Simulation summary

Within MVS, tetragonal Ru₂LaGeSi (space group I4mm) is found to have a calculated band gap of 0.00 eV.

monoclinic TiCu₂S₃ (space group Cc) was studied in DFT-r2SCAN, where its field gradient Vzz (Ti) equals -2.01 ×10²¹ V/m², its field gradient's asymmetry (Ti) equals 0.68, its quadrupole coupling size (Ti) equals 12.0 MHz and its highest NQR line (Ti) equals 2.45 MHz.

Within r2SCAN+rVV10, In(TeO3)Br (space group P21/c) is found to have an elastic constant (C11) of 52.0 GPa, an elastic constant (C12) of 7.5 GPa, an elastic constant (C13) of 25.4 GPa, an elastic constant (C22) of 131 GPa, an elastic constant (C23) of 20.8 GPa and an elastic constant (C33) of 131 GPa.

Within DFT-r2SCAN, triclinic Cs₂U₃O₁₄Te₂ (space group P1̄) is found to have a field gradient Vzz (Cs) of 4.14 ×10²¹ V/m², a field gradient's asymmetry (Cs) of 0.99, a quadrupole coupling size (Cs) of 0.344 MHz, a highest NQR line (Cs) of 0.066 MHz, a field gradient Vzz (Te) of -48.9 ×10²¹ V/m² and a field gradient's asymmetry (Te) of 0.22.

Within r2SCAN+U, tetragonal Fe₂YBaO₅ (space group P4/mmm) is found to have a shear modulus of 79.9 GPa, a Young's modulus of 203 GPa, a Poisson ratio of 0.27, a density of 6.02 g/cm³, a hydrostatic bulk modulus of 142 GPa and a universal anisotropy index of 0.64.

hexagonal YCaNaH₆ (space group P6̄) was studied in DFT-r2SCAN, where its energy above hull equals 0.0 meV/atom, its cohesive energy equals 2.99 eV/atom and its density equals 2.58 g/cm³.

When BiInO3 (Pnma) is measured, the static permittivity is 45 (film, impedance analyser). BiInO3 (space group Pna21) was studied in DFT-PBEsol, where its static dielectric constant equals 35.6.

Interstitial H in stannite Cu2CdSiTe4 (space group I-42m) (in the growth that favours it most) was studied in r2SCAN+rVV10 with HSE06 band edges, where its formation energy with Fermi level in mid gap equals 1.54 eV.

Within vdW-DF-C09, neutral interstitial N (Nᵢ) in monoclinic Cr₅S₈ (space group C2/m) (26-atom cell) (remark: not the ground state) is found to have a density of states within about 0.4 eV of the Fermi level of 0.473 states/eV per atom, a spin polarisation near the Fermi level of 32.85 %, a net spin moment of the cell of 23.01 μB and a largest spin moment on one atom of 2.514 μB.

Within r2SCAN+SOC, electrons in trigonal Al₂La₆GeS₁₄ (space group P3) is found to have a Seebeck coefficient at 600 K (doping 1e+18 per cm³) of -717 μV/K, a Seebeck coefficient at 600 K (doping 1e+19 per cm³) of -519 μV/K, a Seebeck coefficient at 600 K (doping 1e+20 per cm³) of -319 μV/K and a Seebeck coefficient at 600 K (doping 1e+21 per cm³) of -112 μV/K.

As measured, MnCaC2O6 (R-3) has a = 4.873, c = 16.349 Å (kutnahorite (dolomite type)) and a density of 3.1 g/cm³ (kutnahorite). Within DFT-HSE06, kutnohorite MnCaC₂O₆ is found to have a lattice constant a of 4.887 Å, a lattice constant c of 16.45 Å, a density of 3.149 g/cm³, a mean distance to the nearest neighbour of 1.482 Å and a mean distance from C to its 3 nearest neighbours of 1.280 Å.

1T-VS2 (space group P-3m1) was studied in r2SCAN+rVV10, where its colour CIELAB (L*) equals 71, its colour CIELAB (a*) equals -6, its colour CIELAB (b*) equals 12 and its colour CIELAB (C*) equals 13.

Within r2SCAN+rVV10, the (001) surface of MgHg2Cd2Te5 (space group I-4m2) (ending in half a plane of Hg over Te and Cd, from the bulk band edges) is found to have a surface electron affinity of 4.51 eV.

triclinic CaPd₂O₆Se (space group P1̄) was studied in DFT-r2SCAN (remark: the magnetic order is undecided), where its net magnetic moment equals 0.03 μB/atom.

Within r2SCAN with HSE06 band edges, Li on Ca's site in CaAl2O4 (space group P21/m) (remark: further charges may be stable) is found to have a unpaired electrons (charge 0) of 1 and a unpaired electrons (charge -1) of 0.00.

Within r2SCAN+rVV10, orthorhombic BiMgCa₂Sb (space group Cmc2₁) is found to have a rms displacement along one axis at 0 K (Ca) of 0.058 Å, a rms displacement along one axis at 0 K (Mg) of 0.061 Å, a rms displacement along one axis at 0 K (Bi) of 0.039 Å and a rms displacement along one axis at 0 K (Sb) of 0.039 Å.

Within DFT-r2SCAN, Mg2HfZr4 (space group Cmmm) is found to have a permittivity at 633 nm (ε1) of -8.9 and a permittivity at 633 nm (ε2) of 21.

KAlF₄(001) on K₂PdCl₄(001) was studied in r2SCAN+rVV10, where its work of separation equals 0.59 J/m², its shortest distance across equals 2.62 Å and its interface dipole equals -0.28 eV.

tetragonal Mn₅Sb₄ (space group I4/m) was studied in DFT-r2SCAN, where its mean Bader charge (Mn) equals 0.56 e and its mean Bader charge (Sb) equals -0.70 e.

triclinic C₁₀H₉NO₃ (space group P1̄) was studied in r2SCAN+rVV10, where its mean Bader basin volume (C) equals 9.1 Å³, its mean Bader basin volume (H) equals 5.7 Å³, its mean Bader basin volume (O) equals 16.7 Å³ and its mean Bader basin volume (N) equals 13.4 Å³.

Within DFT-r2SCAN, tetragonal Rh₂LaSrN₂ (space group P4̄m2) is found to have a volume of 18.2 Å³/atom.

trigonal Ta₂SrBa₃O₉ (space group P3̄m1) (+2.4% biaxial strain in the (10-10) plane, other dimensions held) was studied in rev-vdW-DF2, where its calculated smallest direct gap equals 3.565 eV.

tetragonal AlMnPt₂ (space group I4/mmm) was studied in DFT-r2SCAN, where its resistivity times mean free path along worst axis equals 46.5 ×10⁻¹⁶ Ω m².

Within DFT-r2SCAN, tetragonal Au₂Pd₉Nb (space group P4/mmm) is found to have a field gradient Vzz (Nb) of -1.19 ×10²¹ V/m², a field gradient's asymmetry (Nb) of 0.00, a quadrupole coupling size (Nb) of 9.20 MHz and a highest NQR line (Nb) of 1.53 MHz.

Within r2SCAN0, monoclinic tristrontium tungstate (Sr₃WO₆) (space group C2/m) is found to have a calculated band gap of 5.48 eV.

MnFeF5·2H2O (space group Imma) was studied in r2SCAN+U, where its rms displacement along one axis at 0 K (Mn) equals 0.047 Å, its rms displacement along one axis at 0 K (Fe) equals 0.041 Å, its rms displacement along one axis at 0 K (O) equals 0.082 Å, its rms displacement along one axis at 0 K (H) equals 0.152 Å and its rms displacement along one axis at 0 K (F) equals 0.068 Å.

Experimentally, In0.5Ga1.5O3 (alloy, monoclinic beta-Ga2O3 type (dominant), C2/m) has a band gap of 4.55 eV (film). Within DFT-HSE06, monoclinic ordered In₀.₅Ga₁.₅O₃ (space group Cm) is found to have a calculated least direct gap of 3.61 eV.

Within r2SCAN+rVV10, monoclinic UMg₂K₃Se₆ (space group C2/m) is found to have a largest spin moment within a sphere of 1.35 μB.

tetragonal AlMg₂CuSe₄ (space group I4̄2m) was studied in Boltzmann equation in r2SCAN, where its share of the lattice thermal conductivity that is tunnelling between modes at 300 K by the Boltzmann equation in r2SCAN equals 2.42 %, its ratio of the best direction's lattice thermal conductivity to the worst's at 300 K by the Boltzmann equation in r2SCAN equals 1.04, its lattice thermal conductivity in r2SCAN at 300 K in the worst direction equals 5.42 W/(m K), its mean width of the phonons, as a share of their frequency, at 300 K by the Boltzmann equation in r2SCAN equals 1.82 % and its mean lattice thermal conductivity at 300 K by the Boltzmann equation in r2SCAN equals 5.49 W/(m K).

brannerite-type MgV2O6 (space group C2/m) was studied in r2SCAN+U, where its density equals 3.66 g/cm³ and its energy above competing phases equals 12 meV/atom.

Within r2SCAN+rVV10, ScSb3Te6 (space group R-3m) is found to have a compliances at 0 K (S11 + S12) of 12.9 1/TPa, a compliances at 0 K (S13) of -6.55 1/TPa and a compliances at 0 K (S33) of 37.4 1/TPa.

rhombohedral Nb₄Ti₄Ba₄KRb₃O₂₄ (space group R3m) was studied in DFT-r2SCAN, where its electronic permittivity equals 5.02, its lowest optical vibration at Γ equals 94 cm⁻¹, its highest vibration at Γ, with the longitudinal shift equals 829 cm⁻¹ and its mean frequency of the polar vibrations equals 232 cm⁻¹.